We ran LDA on rock salt strontia (-0.8% biaxial strain in the (001) plane) and found that its strain-induced change in total energy is 1.739 meV per atom and its avg. in-plane stress (+ = tension) is -2.001 GPa.
When NiPtRu<sub>2</sub> (No. 47) is calculated with SG4, the softest optical mode frequency at q = 0 (negative if unstable) is 136.0 cm⁻¹.
In experiments on CuAgO2 (R-3m), the volume is 12.39 Å³/atom (diffraction). We ran r²SCAN+U on CuAgO<sub>2</sub> (No. 194) and found that its volume per atom is 11.7 Å³ per atom.
We ran HSE06 on the (001) facet of FeSeS (No. 31) (S termination above Fe, from the bulk band edges) and found that its VBM depth below vacuum is 6.43 eV.
We ran HSE06 on Ge substituting for As in Ag2CuAsSe4 (I-4) (1 in 5) and found that its calculated largest gap near E<sub>F</sub> is 0.589 eV and its calculated energy of the lowest unoccupied state relative to the highest occupied state is 0.000 eV.
We ran r²SCAN+rVV10 with HSE06 band edges on a Zn-site vacancy in ZnCd<sub>4</sub>Se<sub>5</sub> (No. 160) (in the growth that favours it most) and found that its energy of defect formation with the Fermi level at the gap centre is 1.39 eV.
We ran r²SCAN+rVV10 on Ag2CdI2Br2 (Pmn21) and found that its energy above the convex hull is 77 meV per atom, its energy of cohesion is 2.46 eV/atom, its density is 5.21 g cm⁻³ and its spin-orbit-corrected formation energy per atom is -0.516 eV/atom.
When BiSbAs<sub>2</sub> (No. 160) (+1% uniaxial strain along [1-100]) is calculated with r²SCAN+D3(BJ), the average lateral strain is -0.325 %.
We ran r²SCAN+rVV10 on LaAcCuSe4 (P21/m) and found that its calculated band gap with SOC is 0.00 eV.
We ran PBEsol on HfZnN<sub>2</sub> (No. 156) (remark: without LO-TO splitting) and found that its ω<sub>max</sub>(Γ) is 702 cm⁻¹.
When BaPtS (P63/mmc) is calculated with PET-OMAD-S (machine-learned potential), the G<sub>VRH</sub> is 37.20 GPa, the Hill Young's modulus E<sub>H</sub> is 96.61 GPa, the elastic modulus C<sub>11</sub> is 153.4 GPa, the elastic modulus C<sub>12</sub> is 79.07 GPa, the elastic modulus C<sub>13</sub> is 38.42 GPa and the elastic modulus C<sub>33</sub> is 118.5 GPa.
We ran r2SCAN on Sc<sub>2</sub>Y<sub>2</sub>C<sub>2</sub>N (No. 12) and found that its plasma energy is 1.23 eV, its root mean square (RMS) electron velocity on the Fermi surface is 3.24 ×10⁵ m/s, its interconnect figure of merit ρλ is 111 ×10⁻¹⁶ Ω m², its smallest intraband plasma frequency is 0.96 eV, its maximum Drude plasma frequency is 1.43 eV and its ρ × λ (best axis) is 85.0 ×10⁻¹⁶ Ω m².